{"formula": "AuCuMn", "sg": "I4mm, tetragonal", "xc": "r2SCAN", "CIELAB lightness L*": 73, "CIELAB red-green coordinate a*": -1, "colour coordinate b*": 2, "CIELAB chroma C*": 3}
{"formula": "Al2InScSb4", "sg": "P3m1, trigonal", "case": "2 + 2 superlattice", "xc": "MS0", "electronic density of states near the Fermi level (within about 0.4 eV) [states/eV per atom]": 0.285}
{"formula": "Zn2NCl", "sg": "I-42d, tetragonal", "observed": "Zn2NCl (Pna21): band gap 3.21 eV", "xc": "r2SCAN", "theoretical direct band gap [eV]": 2.24}
{"formula": "Ir3Ca2Ge5", "sg": "Ibam, orthorhombic", "xc": "r2SCAN", "main component Vzz of the EFG tensor at Ca [×10²¹ V/m²]": 0.72, "EFG asymmetry (Ca)": 0.25, "Ca quadrupolar coupling magnitude [MHz]": 0.712, "highest ν_NQR(Ca) [MHz]": 0.152}
{"formula": "PtRh", "sg": "P4/mmm", "xc": "LDA", "remark": "doubtful", "average vF [10⁵ m/s]": 4.044}
{"formula": "Al5C3N", "sg": "P63mc", "case": "-2% biaxial strain in the (0001) plane", "xc": "r2SCAN", "relative change in the (0001) interplanar spacing [%]": 0.635}
{"formula": "FeAl3 (iron trialuminide)", "sg": "P42/mnm, tetragonal", "case": "Al-site vacancy, site 4c at 0 0.5 0, in the growth that favours it most", "xc": "r2SCAN with HSE06 band edges", "remark": "further charges may be stable", "charge-state -2 formation energy (EF at the VB maximum) [eV]": 3.38, "charge-state -3 formation energy (EF at the VB maximum) [eV]": 4.12}
{"formula": "BaN3Cl", "sg": "P21/m, monoclinic", "case": "at 300 K", "xc": "r2SCAN", "phonon thermal conductivity (κph) [W/(m·K)]": 1.8, "phonon thermal conductivity of the isotopically pure crystal [W/(m·K)]": 1.8, "lattice thermal conductivity including grain-boundary scattering (100 nm grains) [W/(m·K)]": 1.5, "lattice thermal diffusivity αL [mm²/s]": 1.1, "CV per unit volume [MJ/(m³ K)]": 1.64}
{"formula": "CoFe2Sr3O9", "sg": "P-3m1, trigonal", "case": "Ta-for-Sr substitution (site 1 of 2), 1 in 9", "xc": "WC", "remark": "doubtful: it includes the strain energy of another functional's geometry", "substitutional energy [eV]": 1.58}
{"formula": "Pt2NiZn", "sg": "I4/mmm", "xc": "TM", "total magnetic moment per atom [μB per atom]": 0.31}
{"formula": "Al3Cu6Sr2", "sg": "R-3c, rhombohedral", "xc": "r2SCAN", "nearest-neighbour bond length d(Cu–Al) [angstrom]": 2.47, "nearest-neighbour bond length d(Sr–Cu) [angstrom]": 3.11}
{"formula": "glassy nickel-molybdenum-tungsten (50 at.% Ni, 32 at.% Mo and 18 at.% W)", "xc": "r2SCAN", "remark": "a learned potential made the glass; some cells are partly ordered; this method failed its lab check", "total thermal conductivity at 600 K [W/(m·K)]": 12.6}
{"formula": "BeIr2Ti", "sg": "Fm-3m, cubic", "xc": "r2SCAN", "DOS at the Fermi level [per eV per atom]": 0.018}
{"formula": "monoclinic calcium gallate", "case": "O-site vacancy, site 4e at 0.03 0.53 0.82", "xc": "HSE06", "remark": "further charges may be stable", "(0/2+) thermodynamic transition level above the valence band edge [eV]": 2.77, "(0/2+) thermodynamic transition level below the conduction band edge [eV]": 2.12}
{"formula": "Zn4Cu4Ca", "sg": "I4/m, tetragonal", "xc": "r2SCAN", "lattice constant a [angstrom]": 8.264, "c [angstrom]": 4.281, "crystal density [g cm⁻³]": 6.312, "mean distance to the closest neighbouring atom [angstrom]": 2.483, "minimum nearest-neighbour distance [angstrom]": 2.344}
{"formula": "Hf2ZrMoSe8", "sg": "C2/m", "xc": "r2SCAN+rVV10", "remark": "doubtful: the cell isn't fully relaxed", "cell volume per atom [Å³/atom]": 24.6}
{"formula": "Ni3Li2As", "sg": "R-3m, rhombohedral", "xc": "HSE06", "remark": "doubtful: it includes the strain energy of another functional's geometry", "E_f [eV per atom]": -0.36}
{"formula": "SrPb2In2O8", "sg": "P21/m", "xc": "r2SCAN", "shear modulus G [GPa]": 47, "E [GPa]": 123}
{"formula": "Mn2NiBi3O9", "sg": "C2/c, monoclinic", "xc": "r2SCAN+U", "E_f [eV per atom]": -1.52}
{"formula": "Au3Pt5", "sg": "Pmmm, orthorhombic", "xc": "r2SCAN", "PDOS(EF) of platinum 5d orbitals per eV per atom of Pt": 1.26, "PDOS(EF) of gold 5d orbitals per eV per atom of Au": 0.28}
{"formula": "NpBa2SbS6", "sg": "P4/mmm, tetragonal", "xc": "r2SCAN+rVV10", "density of states at the Fermi level with spin-orbit coupling [per eV per atom]": 0.33}
{"formula": "CuNi2Hf2", "sg": "P4/mbm, tetragonal", "xc": "r2SCAN", "main component Vzz of the EFG tensor at Hf [×10²¹ V/m²]": -11.0, "EFG asymmetry (Hf)": 0.92, "Hf quadrupolar coupling magnitude [MHz]": 896, "highest ν_NQR(Hf) [MHz]": 174, "main component Vzz of the EFG tensor at Ni [×10²¹ V/m²]": 6.60, "EFG asymmetry (Ni)": 0.12}
{"formula": "IrRuCsAs2", "sg": "I-4m2, tetragonal", "xc": "r2SCAN", "cell volume per atom [Å³/atom]": 24.4}
{"formula": "Zn2As2O7", "sg": "C2/m", "xc": "HSE06", "theoretical Eg [eV]": 4.17}